{"formula": "tetragonal InCuRb2I6", "sg": "I4", "xc": "r2SCAN+rVV10", "density [g/cm³]": 4.85, "energy above the convex hull of competing phases [meV per atom]": 50, "cohesion energy [eV atom⁻¹]": 2.64}
{"formula": "Ag2Y2MgTe5", "sg": "R3m", "xc": "r2SCAN+rVV10", "density [g/cm³]": 5.53, "energy above the convex hull of competing phases [meV per atom]": 31, "cohesion energy [eV atom⁻¹]": 3.98}
{"formula": "tetragonal RhBaH", "sg": "P4/mmm", "xc": "r2SCAN+rVV10", "highest Drude plasma frequency along any direction [eV]": 1.35, "range of the plasma energy ħω_p over all directions (highest minus lowest) [eV]": 0.61}
{"formula": "hexagonal AgMgGd", "sg": "P-62m", "xc": "r2SCAN", "density [g/cm³]": 6.69, "energy above the convex hull of competing phases [meV per atom]": -30, "total DOS at the Fermi energy [per eV per atom]": 0.76}
{"formula": "trigonal ordered Ge0.75Si0.25", "sg": "P3m1", "xc": "PET-OMat-S (machine-learned potential)", "V/N [Å³/atom]": 22.9}
{"formula": "monoclinic Y4N2SeS2", "sg": "C2/m", "xc": "r2SCAN, on the structure from r2SCAN, of the electrons alone, at long wavelengths", "index of refraction computed with r²SCAN": 2.442, "Δn (r2SCAN)": 0.072}
{"formula": "cubic aluminum arsenide", "case": "ε_[001] = +1%, uniaxial", "xc": "PET-MAD-S 1.6 (machine-learned potential)", "V/N [Å³/atom]": 23.0, "experiment": "unstrained AlAs (F-43m): volume = 22.67 Å³/atom (diffraction)"}
{"formula": "B3 beryllium telluride", "xc": "HSE06@PBE", "calculated energy band gap [eV]": 2.60, "experiment": "band gap = 2.8 eV"}
{"formula": "trigonal VHfBa2S6", "sg": "P-3m1", "xc": "PBEsol", "enthalpy of formation [eV atom⁻¹]": -1.64}
{"formula": "L21 GaPd2Sc", "xc": "PBEsol", "density [g/cm³]": 8.709, "average nearest-neighbor distance [Å]": 2.727, "lattice parameter along the a axis [Å]": 6.298, "average Ga-site bond length (8 nearest neighbors) [Å]": 2.727, "experiment": "a = 6.346 Å (diffraction)"}
{"formula": "trigonal Mn2Bi2Se5", "sg": "P-3m1", "xc": "HSE06", "calculated minimum direct energy gap [eV]": 0.78}
{"formula": "half-Heusler titanium cobalt antimonide", "xc": "r2SCAN", "total magnetic moment per atom [Bohr magnetons per atom]": 0.00}